DFT results

formula	symmetry	system	expt.	method	result
rhombohedral NbKO3	-	-	NbKO3 (P4mm): volume 12.98 Å³/atom (diffraction)	DFT-PBEsol	volume 12.8 Å³/atom
W3Ta	Pm-3m	using the TaCo3 cell parameters	-	EAM (force field)	lowest optical phonon at the zone centre (negative if imaginary) 203.3 cm⁻¹
Bi2TaSbO8	P-1	-	-	HSE06, of the electrons alone, at long wavelengths	birefringence 0.162; refractive index 2.186
WMoO6	Pm	-	-	hybrid DFT (HSE06)	theoretical least direct gap 3.84 eV
PaCuCl6	P-31m	NSP calculation	-	DFT (r2SCAN)	density 3.64 g/cm³; cohesive energy 3.98 eV/atom
Ni4O5	I4/m	-	-	r²SCAN+U	density 6.11 g/cm³; states at Fermi level 0.26 per eV per atom
Ni3CoP12	R-3	-	-	DFT (r2SCAN)	volume 14.7 Å³/atom
ReMo3	P4/mmm	-	ReMo3 (phase not stated): band gap 0 eV (a metal, no gap)	DFT (LDA)	theoretical band gap 0.00 eV